Computed values

double perovskite TaScCa2O6 | r²SCANh | optical permittivity ε_opt 4.09 | lowest zone-center optical phonon frequency 96 cm⁻¹ | top of the phonon spectrum at Γ with the LO–TO correction applied 826 cm⁻¹
hexagonal yttrium silver gold oxide (Y2AgAuO4) [P-6m2, hexagonal] | r2SCAN | centre of the most intense infrared absorption band 325 cm⁻¹ | IR intensity of the most intense mode 2815 km/mol | combined IR intensity of all vibrational modes 5022 km/mol | max. polar LO freq. 680 cm⁻¹
tetragonal francium titanium selenide (Fr4TiSe4) [I-42m, tetragonal] | r²SCAN+rVV10 | average QTAIM atomic volume of Fr 45.6 Å3 | average QTAIM atomic volume of Ti 10.7 Å3 | average QTAIM atomic volume of Se 45.6 Å3
tetragonal tantalum molybdenum nitride (TaMoN) [P4/nmm, tetragonal] | r2SCAN | atomic volume 12 Å³/atom [observed: volume = 12.34 Å³/atom (diffraction)]
orthorhombic CuSe3Br [Pmna, orthorhombic] | r2SCAN | average QTAIM atomic volume of Cu 15.0 Å3 | average QTAIM atomic volume of Se 28.1 Å3 | average QTAIM atomic volume of Br 33.1 Å3
rhombohedral rubidium silver magnesium chloride (Rb3Ag3MgCl8) [R-3m, rhombohedral] | r²SCAN+rVV10 | me* (∥ ab) 0.39 m_e | me*[001] 0.44 m_e
famatinite-type Cu3AsSe4, Li_Cu defect (site 2 of 2), site fraction 1/12 | PET-OMAD-S (machine-learned potential) | substitution energy E_sub -1.4 eV
smithsonite (ZnCO3) | MACE-MPA-0 (a learned potential that was trained on PBE), at its own relaxed structure and not DFT's | formation enthalpy -1.3 eV/atom [observed: formation enthalpy = -812.78 kJ/mol (smithsonite, 298 K)]
TiNb2Mn3 [P4/mmm] | r2SCAN | incompressibility 201 GPa
orthorhombic barium magnesium bismuth antimonide (Ba2MgBiSb) [Cmc21, orthorhombic] | r²SCAN+rVV10 and r²SCAN | mean LO phonon frequency ωLO 17 meV
orthorhombic barium sulfide (BaS2) [Immm, orthorhombic] | PBEsol | lowest ω_opt(Γ) (< 0 if imaginary) 96.50 cm⁻¹
monoclinic NbAlO4 [C2/m, monoclinic], +3% strain along [010], no Poisson relaxation | PBE0+SOC | calculated smallest direct gap 6.007 eV